DFT results

## CaTiGa (P4/nmm, tetragonal)
DFT-PBEsol results
average volume per atom: 22.4 Å3/atom

## BaSrO4 (Pmmn, orthorhombic), 2:2 superlattice
DFT-PBEsol results
average volume per atom: 16.4 Å3/atom

## GaCrMoTe4 (P3m1, trigonal)
r2SCAN+rVV10 results
average volume per atom: 25.9 Å3/atom

## La8Pt5Au (I-4)
DFT (r2SCAN) results
average volume per atom: 27.7 Å3/atom

## KNa3WO5 (C2/m, monoclinic)
DFT (r2SCAN) results
average volume per atom: 14.6 Å3/atom
expt.: volume = 15.13 Å³/atom (diffraction)

## YLuNb2O8 (P-1, triclinic), 2:2 superlattice
hybrid DFT (HSE06) results
average volume per atom: 12.1 Å3/atom

## C10H4Cl8N2Zn (P42nm)
r2SCAN+rVV10 results
average volume per atom: 15.9 Å3/atom

## B2S3 (Cmc2_1, orthorhombic)
SevenNet-0 (machine-learned potential) results
average volume per atom: 15.4 Å3/atom
expt.: B2S3 (P21/c): volume = 20.04 Å³/atom (diffraction)

## orthorhombic ZnSiN2 (Pna2_1, orthorhombic)
WC results
average volume per atom: 10.3 Å3/atom

## InGa4As2Sb3 (I-4m2)
MACE-MPA-0 (machine-learned potential) results
average volume per atom: 28.4 Å3/atom

## BiSb2Se5 (Pbam, orthorhombic), spin-restricted
r2SCAN+rVV10 results
average volume per atom: 28.8 Å3/atom

## Sc2GaAlN4 (P4/mmm)
PET-MAD-S 1.6 (machine-learned potential) results
average volume per atom: 10.2 Å3/atom

## LiHf3N4 (I-43m, cubic)
DFT (r2SCAN) results
average volume per atom: 11.3 Å3/atom

## MgCd4S5 (R3m)
r2SCAN+rVV10 results
average volume per atom: 24.5 Å3/atom

## Ba2ZnF6 (I4/mmm)
DFT (LDA) results
average volume per atom: 14.1 Å3/atom

## VPdSi (Pnma, orthorhombic)
DFT (r2SCAN) results
average volume per atom: 14.2 Å3/atom